DFT results

[DFT (r2SCAN)] MoGeC2 (space group R3m), keeping the MoSiC2 lattice: average nearest-neighbor distance ⟨d_NN⟩ = 1.946 Å, mean distance between the germanium site and the 4 closest atoms = 1.923 Å
[DFT (r2SCAN)] FeCo3P2 (space group Pmn21): cell volume per atom = 10.7 Å^3/atom
[r²SCAN+rVV10] Bi7Ni2I4 (space group C2/m): E_f = -0.19 eV per atom
[DFT (r2SCAN)] CeTi2O6 (space group C2/c): cell volume per atom = 11.8 Å^3/atom; vs experimental value: volume 12.28 Å³/atom (diffraction)
[DFT-PBEsol] AlB3N4 (space group P-43m): crystal density = 3.439 g/cm3, average nearest-neighbor distance ⟨d_NN⟩ = 1.637 Å, length of lattice vector a = 3.820 Å, mean bond length at the B site for 4-fold coordination = 1.617 Å, mean bond length at the Al site for 4-fold coordination = 1.778 Å
[r²SCAN+rVV10] NaCuS (space group P4/nmm): total magnetic moment per atom = 0.00 μB per atom
[r²SCAN+rVV10] copper(II) telluride (space group R-3m): total magnetic moment per atom = 0.00 μB per atom
[DFT-PBE] NiCuAl2 (space group P4/mmm), keeping the RuCuAl2 lattice: computed band gap = 0.00 eV
[PBEsol] Ru: the Ru(0001) surface with 2 Cl and 1 Cu added, and 1 Ru removed, structure bf00c2: E − E_initial = -0.24 eV
[DFT-PBEsol] Rb2BrCl (space group P4/mmm): computed band gap = 4.48 eV
[PBE+D3(BJ)] Bi3SbTe6 (space group R3m), (001)-plane biaxial strain: -1% (remark: doubtful: the gap is so narrow that the bands may be inverted): electron band mass = 0.09 m_0
[DFT-PBEsol] In4GaSb3As2 (space group Imm2): computed band gap = 0.00 eV